When an indium monoselenide/hafnium nitride iodide heterobilayer is calculated with r2SCAN+rVV10 with HSE06 band edges (remark: this method failed a lab check: barrier for holes), the hole barrier from the lower sheet into the upper is 1.202 eV.

When Ba2YFe3O8 [P4/mmm] is calculated with r²SCAN, the density is 6.06 g/cm³, the energy above competing phases is 10 meV/atom and the cohesive energy is 5.74 eV/atom.

When ScWReO8 [P3m1] is calculated with HSE06, the calculated band gap is 4.71 eV.

When La3Ni2Rh7 [R-3m] is calculated with r²SCAN, the mean Bader charge (La) is 1.45 e, the mean Bader charge (Ni) is -0.05 e and the mean Bader charge (Rh) is -0.61 e.

We ran r2SCAN+rVV10 on Tl5US5 [C2/m] and found that its formation energy is -0.78 eV/atom.

We ran r2SCAN+U on SrNi2(PO4)2 [P-1] (at 300 K) and found that its frequency below which heat is carried (50%) is 57 cm-1 and its frequency below which heat is carried (90%) is 157 cm-1.

We ran r2SCAN+rVV10 on P42/mnm IrO2(110) on Pnma IrGe(101) and found that its work of separation is 2.29 J/m², its shortest distance across is 1.85 Å and its contact potential is 0.97 eV.

We ran r²SCAN on Sr2Pt8Ge [Amm2] and found that its calculated band gap with spin-orbit coupling is 0.00 eV.

When Zn3In2F8 [C2/m] is calculated with a hybrid's calculation of manganese's light (HSE06 ΔSCF on r2SCAN+U's structure, scaled to measurement), the energy of Mn²⁺'s emission is 2.051 eV.

When Sr5Pu5O18 [P-1] is calculated with r2SCAN+U, the net magnetic moment is 0.00 μB/atom.

We ran r²SCAN on AgAlCr4S8 [F-43m] (T = 600 K) and found that its median free path (heat carriers) is 50 nm, its median speed (heat carriers) is 2.9 km/s and its median lifetime (heat carriers) is 19 ps.

We ran r²SCAN on Sc2IrAl3 [P63/mmc] and found that its formation energy is -0.87 eV/atom.

When Al3P2As [P3m1] is calculated with PET-OMAD-S (machine-learned potential), the volume is 21.2 Å³/atom.

When Se-site N (N_{Se}) in ordered MoSe1.5S0.5 [P3m1] (1b site at fractional coordinates 1/3, 2/3, 0.87, optimal growth conditions for forming this defect) is calculated with r2SCAN+rVV10 with HSE06 band edges, the formation energy with Fermi level in mid gap is 1.15 eV.

When TaCo5Ga4 [P4/mmm] is calculated with r²SCAN, the formation energy is -0.20 eV/atom.

We ran the relaxation of a second structure type (r2SCAN+rVV10) on wurtzite GaP [P63mc] and found that its calculated change of the functional's gap to the rock-salt form is -1.73 eV and its change of volume to the rock-salt form is -17.3 %.